ZrEuF6 [Fm-3m, #225] | DFT-PBE | highest magnetic moment on any atom 6.67 μ_B | magnetic polarization J 0.46 T | energy of the lowest non-ferromagnetic order relative to the ferromagnetic state 1 meV per magnetic atom
L12 Ga3Sc [Pm-3m, #221], -2.25% (111) biaxial strain, out-of-plane dimension fixed | DFT-PBEsol (remark: without LO-TO splitting) | maximum zone-center phonon frequency (no LO-TO splitting) 281 cm-1
NbVC2 [P-6m2] | PET-OMat-S (machine-learned potential) | formation energy per atom -0.32 eV/atom
LiMn4O8 [Cm] | r²SCAN+U+rVV10 | mass density 4.36 g/cc | energy above the convex hull of competing phases 50 meV/atom
InRhLi [P63/mmc, #194] | DFT (r2SCAN) | mass density 8.30 g/cc | crystal binding energy relative to isolated atoms 3.55 eV/atom | total density of states (TDOS) at EF 0.35 per eV per atom
InScYN3 [P3m1, #156] | DFT-PBEsol | formation energy per atom -1.24 eV/atom
wurtzite zinc sulphide, uniaxial ε_[0001] = +1%, ε⊥ = 0 | Stillinger-Weber (force field) | lowest zone-centre optic mode frequency (negative when imaginary) 82.57 cm-1
TiScSi [Pnma, #62] | DFT-PBE | total magnetic moment per atom 0.31 μB per atom
TlBH4 (thallium borohydride) [P63mc, #186] | hybrid DFT (HSE06) | computed band gap 4.31 eV
PtTa2S6 [C2/m] | DFT (r2SCAN) | mass density 6.72 g/cc | energy above the convex hull of competing phases -24 meV/atom | crystal binding energy relative to isolated atoms 5.36 eV/atom | total density of states (TDOS) at EF 0.11 per eV per atom
rock-salt scandium monoselenide, ε_[110] = +1.5%, uniaxial | DFT-PBEsol | cell volume per atom 19.7 A^3/atom [observed: unstrained ScSe (Fm-3m): volume 20.09 Å³/atom (diffraction)]
Ag3TaHf2Lu2 [P4/nmm, #129] | DFT (r2SCAN) | formation energy per atom -0.13 eV/atom